In₂CuAgS₄ (space group I4̄, no. 82) by r2SCAN => electron Frohlich coupling 0.204, electron polaron binding 7.2 meV, electron polaron mass 0.10 m_e, hole Frohlich coupling 0.561, hole polaron binding 20 meV, mean longitudinal polar phonon 35 meV
SnGaSr (space group P6₃/mmc, no. 194) by r2SCAN+SOC (remark: The undoped crystal's own electrons and holes change the coefficient by 10 μV/K or more up to 10²¹ per cm³ at 300 K, up to 10²¹ at 600 K and up to 10²¹ at 900 K, and the second set's often at heavier doping and lower temperature too. Those values, of which some even have their sign reversed, hang on the overlap, and on giving electrons and holes the same relaxation time. r2SCAN can close a real gap. HSE06 gives these bands no gap) => undoped Seebeck coefficient with scattering by density of states (300 K) 28 μV/K, undoped Seebeck coefficient with scattering by density of states (600 K) 27 μV/K, undoped Seebeck coefficient with scattering by density of states (900 K) 21 μV/K
Ag (100)/PdSe₂ (001) by r2SCAN+rVV10 => shortest distance across 2.69 Å, interface dipole -0.398 eV
Fe7Co (space group Pmmm) by r2SCAN => log moment slope with log volume 0.57, hydrostatic bulk modulus 177 GPa
Ag₅Pt₅Ca₂ (space group Pmmm, no. 47) by r2SCAN => resistivity times mean free path along worst axis 19.0 ×10⁻¹⁶ Ω m²
cubic ReO3 (space group Pm-3m), +1% uniaxial strain along [111] by PBEsol => density of states within about 0.2 eV of the Fermi level 0.220 states/eV per atom, mean Fermi velocity 8.701 10⁵ m/s, Drude plasma energy (mean over directions) 5.801 eV, Drude plasma energy (in the basal plane) 5.772 eV, Drude plasma energy (along c) 5.857 eV, resistivity times mean free path, ρλ (mean over directions) 13.03 10⁻¹⁶ Ω m²; vs experiment: ReO3 (Pm-3m): plasma energy 5.5 eV (by Drude analysis of optical data, on a bulk sample); unstrained ReO3 (Pm-3m): plasma energy 5.5 eV
KErS₂ (0001)/MgGeN₂ (100) stack by r2SCAN+rVV10 with HSE06 band edges (remark: 4f levels left out) => valence offset (film less substrate) 2.25 eV, conduction offset (film less substrate) 1.28 eV
Rh₅Mg (space group Cm, no. 8) by r2SCAN => mean Bader basin volume (Mg) 5.0 Å³, mean Bader basin volume (Rh) 15.9 Å³
TaIr on BeTe(110) by r2SCAN => interface energy 1.51 J/m²
monoclinic SnCu₂S₃, free holes by r2SCAN+SOC (remark: The undoped crystal's own electrons and holes change the coefficient by 10 μV/K or more up to 10¹⁹ per cm³ at 300 K, up to 10²⁰ at 600 K and up to 10²⁰ at 900 K, and the second set's often at heavier doping and lower temperature too. Those values, of which some even have their sign reversed, hang on the gap, and on giving electrons and holes the same relaxation time. r2SCAN usually makes a gap too narrow. HSE06 gives these bands a gap of 0.57 eV) => Seebeck coefficient at 600 K (doping 1e+18 per cm³) -14 μV/K, Seebeck coefficient at 600 K (doping 1e+19 per cm³) 25 μV/K, Seebeck coefficient at 600 K (doping 1e+20 per cm³) 194 μV/K, Seebeck coefficient at 600 K (doping 1e+21 per cm³) 115 μV/K
HfZr₂S₂Se₄ (space group P3m1, no. 156), (0001)-plane biaxial strain: -0.75% by SCAN => calculated smallest direct gap 1.209 eV
V₂CrO₄ (space group I4₁/a, no. 88) by r2SCAN+U => effective density of valence states at 300 K 4.3e+20 per cm³, distance to the next valence band of its spin 0.00 eV
Zr₃SeCl₇ (space group P3m1, no. 156) by r2SCAN+rVV10 => exfoliation energy 12.2 meV/Å², exfoliation energy 50 meV/atom, exfoliation energy from a better stacking 12.5 meV/Å², layer step in vacuum level 0.42 eV
Sr3Ag2Au4 (space group C2/m) by r2SCAN => shear modulus 18.4 GPa, Young's modulus 49.4 GPa, Poisson ratio 0.34, density 9.19 g/cm³
CaCu3Cr2Sb2O12 (space group Pn-3) by r2SCAN+U => sizes of spin moments (with spin-orbit coupling, Cu) 0.68 μB, sizes of spin moments (with spin-orbit coupling, Cr) 2.41 μB, net spin moment (with spin-orbit coupling) 3.00 μB per formula unit
Ni₄Ti₃P₄ (space group Pm, no. 6) by r2SCAN => reflectance (450 nm) 50 %, reflectance (550 nm) 50 %, reflectance (633 nm) 52 %, reflectance (650 nm) 51 %
Co₂BiBP₂O₁₀ (space group P2₁/m, no. 11) by r2SCAN+U (remark: without scattering by spins) => lattice thermal conductivity along a at 300 K by the Boltzmann equation in r2SCAN+U 3.50 W/(m K), lattice thermal conductivity along b at 300 K by the Boltzmann equation in r2SCAN+U 3.15 W/(m K), lattice thermal conductivity along c at 300 K by the Boltzmann equation in r2SCAN+U 3.64 W/(m K), lattice thermal conductivity in its best direction at 300 K by the Boltzmann equation in r2SCAN+U 3.87 W/(m K), mean lattice thermal conductivity with one isotope of each element at 300 K by the Boltzmann equation in r2SCAN+U 3.49 W/(m K)
LiB₃C₃N₂ (space group Pnma, no. 62) by a learned potential, on a structure that the potential relaxed and DFT didn't => volume by a learned potential, on a structure that it relaxed and DFT didn't 8.90 Å³ per atom, formation energy by a learned potential, on a structure that it relaxed and DFT didn't -0.671 eV per atom, energy above rivals by a learned potential, on a structure that it relaxed and DFT didn't 77 meV per atom
PbMgCs₂Cl₆ (space group Fm3̄m, no. 225) by r2SCAN => volume 30.7 Å³/atom
CaI₄ (space group P1̄, no. 2) by r2SCAN+rVV10 => density 4.57 g/cm³, cohesive energy 2.66 eV/atom
Ga₂Ce (space group P6/mmm, no. 191) by r2SCAN => density 6.83 g/cm³, energy above competing phases 11 meV/atom, cohesive energy 3.94 eV/atom
Sc3Fe4Ge4 (space group Immm), (121) surface, slab: large by RPBE => adsorption energy of N by RPBE -1.51 eV
In₃Pt (space group I4/mmm, no. 139) by HSE06 => calculated band gap 0.00 eV
Zn₂Mn (space group I4₁/amd, no. 141) by PBEsol => plasma energy (carriers by spin, each) 2.6 eV, states at Fermi level (carriers by spin, each) 0.22 per eV per atom, electron phonon coupling lambda (carriers by spin, each) 0.24, transport electron phonon coupling (carriers by spin, each) 0.25